| compound | symmetry | system | theory | remark | result | measured |
|---|---|---|---|---|---|---|
| Ho6Ni2Sn | Immm | - | r2SCAN | 4f levels left out | energy above hull (E_hull) 34 meV/atom; density of states at the Fermi level 0.80 per eV per atom; unrenormalized Sommerfeld coefficient γ_0 17.10 mJ/(mol K²); mass density 9.14 g/cm3; formation energy per atom including spin-orbit coupling -0.445 eV per atom | - |
| diamond cubic elemental silicon (Si) | Fd-3m | - | r2SCAN, quasi-harmonic to first order, at constant pressure, with the electrons' part, if any | - | heat capacity at constant pressure at 300 K (r2SCAN) 19.8 J/(mol K) | heat capacity = 20 J/(mol K) (at STP) |
| TaW2Mo5 | P4_2/mmc | - | PBEsol+DMFT | - | γ_el 10.456 mJ/(mol K²) | - |
| lithium calcium orthosilicate (Li2CaSiO4) | I-42m | - | r2SCAN+rVV10, harmonic, at constant volume | - | r2SCAN harmonic phonon heat capacity at 298 K 136.0 J/(mol K) | - |
| ordered W0.5Mo0.5P0.5As1.5 | Cm | - | PBEsol+DMFT | - | γ_el 2.187 mJ/(mol K²) | - |
| Hf2TaVGe2 | Immm | - | r2SCAN | - | energy above hull (E_hull) 0.0 meV/atom; cohesive energy of the solid 6.19 eV per atom; density of states at the Fermi level 0.41 per eV per atom; unrenormalized Sommerfeld coefficient γ_0 5.76 mJ/(mol K²); mass density 11.78 g/cm3; formation energy per atom including spin-orbit coupling -0.671 eV per atom | - |
| Ni2Cu(001) | I4_1/amd | 10.5 Å thick | PBEsol+DMFT | - | γ_el 48.78 mJ/(mol K²) | - |
| Ca2Ni3Sn5 | Ibam | - | r2SCAN | - | energy above hull (E_hull) 31 meV/atom; cohesive energy of the solid 3.84 eV per atom; density of states at the Fermi level 0.38 per eV per atom; unrenormalized Sommerfeld coefficient γ_0 9.0 mJ/(mol K²); mass density 6.72 g/cm3; formation energy per atom including spin-orbit coupling -0.400 eV per atom | - |
| molybdenum (Mo) | Im-3m | - | r2SCAN with the coupling to phonons | - | electronic heat capacity coefficient calculated with r2SCAN, after any correction for spin-orbit interaction 1.82 mJ/(mol K²) | Sommerfeld coefficient = 1.91 mJ/(mol K²) (bcc) |
| IrTe2 | Pa-3 | - | r2SCAN | - | energy above hull (E_hull) 98 meV/atom; cohesive energy of the solid 4.14 eV per atom; density of states at the Fermi level 0.78 per eV per atom; unrenormalized Sommerfeld coefficient γ_0 5.52 mJ/(mol K²); mass density 10.81 g/cm3; formation energy per atom including spin-orbit coupling -0.222 eV per atom | IrTe2 (C2/m): Sommerfeld coefficient = 1.8 mJ/(mol K²) (at low temperatures, from the heat capacity, on a polycrystal); IrTe2 (P-3m1): density = 10.3 g/cm³ (X-ray density) |
| TaMnRuSn | F-43m | - | r2SCAN | - | constant-volume heat capacity at 50 K 20.0 J/(mol K); constant-volume heat capacity at 100 K 57.6 J/(mol K); constant-volume heat capacity at 200 K 85.2 J/(mol K); constant-volume heat capacity at 298 K 92.8 J/(mol K); constant-volume heat capacity at 600 K 98.0 J/(mol K); constant-volume heat capacity at 1000 K 99.2 J/(mol K) | - |
| LaCoNiAs2 | P4/nmm | - | r2SCAN, quasi-harmonic to first order, at constant pressure, with the electrons' part, if any | - | heat capacity at constant pressure at 300 K (r2SCAN) 123.0 J/(mol K) | - |
| La5Ga3 | C2/m | - | r2SCAN | - | energy above hull (E_hull) 40 meV/atom; cohesive energy of the solid 4.04 eV per atom; density of states at the Fermi level 0.94 per eV per atom; unrenormalized Sommerfeld coefficient γ_0 17.76 mJ/(mol K²); mass density 6.12 g/cm3 | - |
| HfNiP | P-6m2 | - | PBEsol+DMFT | - | γ_el 4.221 mJ/(mol K²) | - |
| CaPt3O6 | Cmmm | - | first-order quasi-harmonic phonons in HSE06 (with r2SCAN's k-mesh correction) | - | orientationally averaged CLTE at T = 300 K calculated with HSE06 4.7 ppm/K; mean linear thermal expansion coefficient from 300 to 1000 K calculated with HSE06 6.1 ppm/K; thermodynamic Grüneisen parameter at 300 K calculated with the HSE06 hybrid functional 1.18; thermal pressure coefficient γ_V at 300 K calculated with HSE06 3.00 MPa/K; Reuss bulk modulus B_R at 300 K (HSE06) 210.2 GPa; specific heat at constant pressure at 300 K calculated with HSE06 181 J/(mol K) | - |
| TiAl2Pt | P4/mmm | - | PBEsol+DMFT | - | γ_el 5.540 mJ/(mol K²) | - |